First-principles data

Compound; Space group; System; measured; Functional; min. optical phonon freq. at Γ (imag. as negative) [1/cm]; Orientation-averaged phonon thermal conductivity at room temperature [W/mK]; κ_lat ⊥ c at room temperature [W/mK]; Phonon thermal conductivity along the c-axis at room temperature [W/mK]; Directionally averaged lattice thermal conductivity at room temperature without isotope scattering [W/mK]
C; Fd-3m; uniaxial strain ε = +0.8% along [001]; "unstrained C (Fd-3m): thermal conductivity 2200 W/(m K) (300 K); unstrained C (diamond, Fd-3m): thermal conductivity 2000 W/(m K) (293 K)"; DFT-PBEsol; 1299; 2303; 2306; 2298; 3182